First-principles data

Q: What does vdW-DF3-opt1 give for tetragonal ZnCd$_{3}$Mg$_{2}$Se$_{6}$ (P$\bar{4}$m2, no. 115)?
A: The cell volume per atom is 26.3 Å³/atom.

Q: What does PBEsol give for cubic Mg$_{3}$Pt (Pm$\bar{3}$m, no. 221) (remark: doubtful: two programs disagree under PBEsol)?
A: The refractive index at 193 nm is 0.774.

Q: What does r2SCAN+rVV10 give for monoclinic PdSiS$_{3}$ (C2/m, no. 12)?
A: The modulus of elasticity in shear is 13.3 GPa, the modulus of elasticity is 34.5 GPa, the Poisson's coefficient ν is 0.30, the D$_{calc}$ is 3.70 g/cm3, the modulus of hydrostatic compression is 22.5 GPa and the A$_{U}$ is 6.4.

Q: What does SevenNet-l3i5 (machine-learned potential) give for a substitutional nitrogen impurity at the oxygen site (site 1 of 3) in monoclinic ruthenium oxide (RuO$_{2}$) (C2/m, no. 12) (on 1 of 24 sublattice sites)?
A: The substitution energy is 2.49 eV.

Q: What does r2SCAN give for rock-salt InN (Fm-3m)?
A: The computed smallest direct band-gap energy E$_{g}$,dir is 1.27 eV.
When InN (P63mc) is measured, the band gap is 0.7 eV (photoluminescence).

Q: What does r2SCAN+rVV10 give for orthorhombic Bi$_{4}$InSr (Cmcm, no. 63)?
A: The Sr-site V$_{zz}$ is -2.95 ×10²¹ V/m², the strontium electric field gradient (EFG) asymmetry parameter is 0.21, the Sr NQCC (absolute value) is 21.8 MHz, the highest NQR transition frequency for Sr is 3.61 MHz, the In-site V$_{zz}$ is -9.42 ×10²¹ V/m² and the indium electric field gradient (EFG) asymmetry parameter is 0.69.

Q: What does r2SCAN+U give for MnAs2O7 (P21)?
A: The second-order elastic constant C$_{46}$ is -26.9 GPa.

Q: What does r2SCAN+rVV10 give for CaAgScCl6 (P-31c)?
A: The convex hull distance ΔE$_{hull}$ is 15 meV per atom, the cohesive energy per atom is 4.13 eV atom⁻¹ and the D$_{calc}$ is 3.02 g/cm3.

Q: What does r2SCAN give for tetragonal AlPd$_{2}$Hf$_{2}$ (P4/mbm, no. 127)?
A: The imaginary part of the interband dielectric function at 0.5 eV is 56, the imaginary part of the interband dielectric function at 0.75 eV is 31, the imaginary part of the interband dielectric function at 1 eV is 35, the imaginary part of the interband dielectric function at 1.25 eV is 35, the imaginary part of the interband dielectric function at 1.5 eV is 31 and the imaginary part of the interband dielectric function at 2 eV is 20.

Q: What does HSE06 give for Fd-3m Ge(110) on Fd-3m Si(110), fit 3?
A: The band offset VBM(Ge) − VBM(Si) is 0.81 eV.
Measurements on the interface of Si with Ge find a valence band offset of 0.83 eV (Ge's edge is the higher, (100) face, pseudomorphic, strained Ge on Si substrate, X-ray photoelectron spectroscopy).

Q: What does r2SCAN+rVV10 give for Li2AgThCl8 (P-1)?
A: The magnetic moment per atom is 0.00 μ_B/atom.

Task: estimate the r2SCAN + spin-orbit coupling result for rhombohedral SnMgTe$_{2}$ (R$\bar{3}$m, no. 166) (remark: The undoped crystal's own electrons and holes change the coefficient by 10 μV/K or more up to 10¹⁹ per cm³ at 300 K, up to 10²⁰ at 600 K and up to 10²⁰ at 900 K, and the second set's often at heavier doping and lower temperature too. Those values, of which some even have their sign reversed, hang on the overlap, and on giving electrons and holes the same relaxation time. r2SCAN can close a real gap. HSE06 gives these bands no gap).
Answer: thermopower S (undoped, a direction, 300 K) -59 uV/K, thermopower S (undoped, a direction, 600 K) -81 uV/K, thermopower S (undoped, a direction, 900 K) -85 uV/K, intrinsic c-axis thermopower at room temperature -70 uV/K, intrinsic c-axis thermopower at 600 K -114 uV/K and intrinsic c-axis thermopower at 900 K -136 uV/K